According to HSE06+BSE, SrPbF₆ in R-3 (with the lattice vectors of BaPbF₆) has a binding energy of the lowest direct exciton of 2.360 eV, an energy of the lowest bright exciton of 3.200 eV and a refractive index at 589 nm with excitons of 1.696.
According to r²SCAN+rVV10, Ba₂Ca₂P₂O in I4/mmm has a vibrational free energy (50 K) of 33 meV/atom, a vibrational free energy (100 K) of 30 meV/atom, a vibrational free energy (200 K) of 11 meV/atom, a vibrational free energy (298 K) of -18 meV/atom, a vibrational free energy (600 K) of -150 meV/atom and a vibrational free energy (1000 K) of -384 meV/atom.
According to r²SCAN with spin–orbit coupling, electrons as charge carriers in La₃SnO₆ in R-3 has a Seebeck coefficient at 900 K (doping 1e+18 per cm³) of -737 μV/K, a Seebeck coefficient at 900 K (doping 1e+19 per cm³) of -539 μV/K, a Seebeck coefficient at 900 K (doping 1e+20 per cm³) of -339 μV/K and a Seebeck coefficient at 900 K (doping 1e+21 per cm³) of -128 μV/K.
At the r²SCAN with HSE06 band edges level, Cl(O) in δ-SrSiO₃ (Wyckoff position 2i (0.13, 0.6, 0.06)) shows a zero phonon line (hole capture at charge -1) of 4.46 eV, a relaxation energy (hole capture at charge -1) of 2.72 eV, an emission peak if radiative (hole capture at charge -1) of 1.74 eV and an emission width at 300 K (hole capture at charge -1) of 0.98 eV.
When BiPO4 (P21/m) at ambient pressure is measured, the volume is 13.44 Å³/atom (diffraction). At the r2SCAN level, BiPO4 in Cmcm (at 8 GPa) shows a volume of 12 Å³/atom.
At the r2SCAN level, BaReN₃ in C2/c shows a density of 6.44 g/cm³, an energy above competing phases of 20 meV/atom and a cohesive energy of 5.42 eV/atom.
According to r2SCAN, Rb4(O2)3 in P1 has a states at the Fermi level per eV per atom of its element (O 2p) of 1.00.
According to r²SCAN+rVV10, CsZr₂Br₉ in P2/c has a density of 4.30 g/cm³, an energy above competing phases of 1 meV/atom and a cohesive energy of 3.88 eV/atom.
At the r²SCAN+rVV10 level, P-phase NaNbO₃ shows a cohesive energy of 6.07 eV per atom.
At the r2SCAN level, Bi₆Ti₃TeO₁₈ in P1 shows an elastic constant (C44) of 42.5 GPa, an elastic constant (C55) of 58.4 GPa, an elastic constant (C66) of 71.4 GPa, an elastic constant (C14) of 5.6 GPa, an elastic constant (C15) of 2.6 GPa and an elastic constant (C16) of 2.7 GPa.
According to r2SCAN, Hf16Mo16C32O in R3m (no spin) has a volume of 11 Å³/atom.
According to r2SCAN, CaZr₂Pt₂ in I4/mmm has a colour CIELAB (L*) of 71, a colour CIELAB (a*) of -4, a colour CIELAB (b*) of 0.00 and a colour CIELAB (C*) of 4.